We ran r2SCAN on Na₂Rh₉Tl₂Pb₆ (P6/mmm) and found that its density ρ is 11.53 g/cm³, its energy above the convex hull of competing phases is -4 meV/atom, its cohesive energy E_c is 3.93 eV per atom and its density of states at the Fermi energy is 0.46 per eV per atom.
We ran EAM (force field) on AgCuAl₂ (R3m) (remark: doubtful: it relaxed to a cell whose proportions differ from the given one's by over 8%) and found that its isotropic shear modulus μ (Hill approximation) is 35.23 GPa, its Hill Young's modulus E_H is 95.47 GPa, its elastic tensor component C11 is 166.3 GPa, its elastic tensor component C12 is 88.63 GPa, its elastic tensor component C13 is 78.34 GPa and its elastic tensor component C33 is 165.0 GPa.
We ran r2SCAN on Nd4Ni2PbSb3 (Cmm2) (remark: 4f moments left out) and found that its net spin moment is 0.00 μ_B/atom.
When TiNbRu₂ (Fm3̄m) is calculated with r²SCAN with the coupling to phonons, the Sommerfeld constant γ from r2SCAN is 19.41 mJ/(mol K²).
We ran PBE on LaAuAl₂Ge (I4mm) and found that its calculated E_gap is 0.00 eV.
We ran PBEsol on PbLaLuS₄ (Pnma) and found that its high-frequency dielectric constant is 8.72, its minimum optical phonon frequency at q = 0 is 32 cm⁻¹, its highest zone-centre vibrational frequency including the LO shift is 313 cm⁻¹ and its average frequency of the IR-active modes is 114 cm⁻¹.
When nickel(II) hydroxide (Cm) is calculated with r2SCAN, the net spin moment is 0.00 μ_B/atom.
When L12 LaPd₃ (Pm3̄m) is calculated with PBEsol, the frequency of the lowest Γ-point optical mode (negative values denote imaginary frequencies) is 102.7 cm⁻¹, the e-ph coupling constant is 0.119 and the electronic mean free path at room temperature is 26.66 nm.
When a 2D form of In₂GaSe₃ (P1) (1 layer thick) is calculated with r²SCAN+D3(BJ), the cleaving energy is 0.26 J/m².
When hexagonal silver(I) oxide (P3̄m1) is calculated with PET-OMAD-S (machine-learned potential), the isotropic shear modulus μ (Hill approximation) is 31.96 GPa, the Hill Young's modulus E_H is 88.24 GPa, the elastic tensor component C11 is 148.5 GPa, the elastic tensor component C12 is 85.30 GPa, the elastic tensor component C13 is 120.4 GPa and the elastic tensor component C33 is 215.0 GPa.
We ran r²SCAN+D4 on Au3TeI (R3m) and found that its density ρ is 8.79 g/cm³ and its energy above the convex hull of competing phases is 189 meV/atom.
We ran GW (G₀W₀@PBE) on 3C-silicon carbide and found that its calculated smallest valence-to-conduction band gap at the same k-point is 5.623 eV. Experiment gives SiC (F-43m) a smallest direct gap of 6.0 eV (cubic, 300 K).
When LaRh₂B₃ (P6/mmm) is calculated with r2SCAN, the calculated E_gap is 0.00 eV.
We ran PBE on zinc-blende aluminum nitride and found that its static ε_r is 8.4. Experimentally, AlN (F-43m) has a static permittivity of 8.07 (film, from the ellipsometric dielectric function).
When Sr₂LuSbO₆ (I4/m) is calculated with r2SCAN, the cell volume per atom is 13.7 Å^3/atom.
We ran VASP (PBEsol) on ZnTe, doped with 10^17.9 cm⁻³ As, grown at 1000 °C with anion share 0.1 (remark: in holes, at the solubility limit) and found that its base-10 logarithm of the doping limit per cm³ is 20.55.
When BN (F-43m) (-2.4% uniaxial strain along [110]) is calculated with WC, the average electron effective mass is 0.38 m_0.
We ran r²SCAN+rVV10 on TcCl4 (Pbca) and found that its site magnetic moment (max.) is 1.85 Bohr magnetons, its volume magnetization μ_0M is 0.00 T and its E(lowest non-FM order) − E(FM) is -8 meV per magnetic atom.
When Li₂SmCuAs₂ (P6₃mc) is calculated with r2SCAN, the E_f is -0.98 eV per atom.
When sphalerite-type cadmium selenide is calculated with PBEsol (remark: doubtful), the isotropically averaged linear thermal expansion coefficient (TEC) at room temperature is 3.793 10⁻⁶/K. In the lab, CdSe (P63mc) shows a linear thermal expansion coefficient of 3.8 10⁻⁶/K (300 K).
When Na₄HgAs₂ (R3̄m) is calculated with an optimally tuned hybrid (PBE-based), the tuned short-range exact-exchange admixture is 29.8 % and the spread Ω of the Wannier function used in the optimal tuning is 3.41 Å².
When CoTaTe2 (P21/c) is calculated with r2SCAN, the density ρ is 8.55 g/cm³, the cohesive energy E_c is 4.61 eV per atom and the density of states at the Fermi energy is 0.18 per eV per atom.
We ran PBEsol on GaBNP (P3m1) (biaxial ε_∥ = +3.6%, (0001) plane) and found that its bulk modulus B_0 is 127 GPa.
We ran PBE+U on manganese hexafluorosilicate (R3̄) and found that its site magnetic moment (max.) is 4.31 Bohr magnetons, its volume magnetization μ_0M is 0.00 T and its E(lowest non-FM order) − E(FM) is -1 meV per magnetic atom.